Calculated properties

DFT (r2SCAN) gives Sr2Pt2Ga3Sn (Cm) (remark: metallic, and in good metals electrons carry most of the heat) a bulk-to-shear modulus ratio of 2.02, a P-wave velocity VP of 3.56 km s⁻¹, a transverse wave speed cT of 1.95 km s⁻¹, a Debye velocity of 2.17 km s⁻¹, a T_Debye of 229 K and a κL,min of 0.52 W/(m·K). DFT-PBEsol gives monoclinic Eu2Pt6Si (C2/m, monoclinic) an incompressibility of 168 GPa. DFT (r2SCAN) gives rhombohedral Tl3PbNi4O14 (R-3m, rhombohedral) a decomposition energy ΔEd (compound minus competing phases) of 16 meV per atom and a Fermi-level density of states of 0.34 per eV per atom. DFT (r2SCAN) predicts that the (100) surface of Nb7Mo (P4/mmm) (ending in 4 Nb over Nb3Mo) has an E_vac − EF of 3.57 eV. DFT (r2SCAN) gives monoclinic CoPt2PdGe4 (Pm, monoclinic) (remark: doubtful: it includes the strain energy of another functional's geometry) a ΔHf of -0.39 eV/atom. DFT (r2SCAN) gives marcasite iron disulfide (Pnnm, orthorhombic) (ε_biax = +1.5% in the (001) plane) (remark: without LO-TO splitting) a highest optical phonon frequency at Γ of 437 cm⁻¹. In experiments on unstrained FeS2 (Pnnm), the highest zone-centre phonon is 455 cm⁻¹ (Raman scattering). r²SCAN+U predicts that Cs2FeF5 (P4/mmm) has an occupation n_5p per Cs atom of 6.0, a DOS-weighted average of E − E_VBM over occupied Cs 5p states of -5.38 eV, an occupation n_3d per Fe atom of 5.5, a DOS-weighted average of E − E_VBM over occupied Fe 3d states of -5.23 eV, an occupation n_2p per F atom of 5.7 and a DOS-weighted average of E − E_VBM over occupied F 2p states of -2.11 eV. DFT (r2SCAN) gives fcc platinum a mean Pt on-site force constant of 176 N/m. r²SCAN+rVV10 gives amorphous lead zinc lanthanum tellurium oxide (Pb0.29Zn0.17La0.1Te0.44O1.49) (remark: a learned potential made the glass) an amorphous limit of thermal conductivity (Cahill–Pohl) at 300 K of 0.49 W/(m·K), a Cahill–Pohl κ_min(T → ∞) of 0.50 W/(m·K), a longitudinal sound velocity vl of 2.92 km s⁻¹ and a shear wave velocity of 1.54 km s⁻¹. r²SCAN shifted to the HSE06 gap predicts that KSrBP2O8 (Cc) has a long-wavelength refractive index of 1.56, an optical dielectric constant of 2.44, an index of refraction n for 589 nm light of 1.57, a zero-frequency electronic birefringence Δn(0) of 0.015, a birefringence at 589 nm of 0.015 and an Abbe number Vd of 85. rigid-ion Morse (force field) gives alpha-strontium aluminate (ε_biax = -0.5% in the (100) plane) a ΔE vs. the undeformed cell of 0.204 meV per atom and a direction-averaged in-plane stress σip (positive for tension) of -0.512 GPa. r²SCAN+rVV10 gives an orthorhombic Ni2Si(001)/monoclinic HfZrO4(001) [ferroelectric hafnia (100)] junction, fit 4 (remark: this method failed a lab check: work of separation) a W_sep of 1.44 J m-2.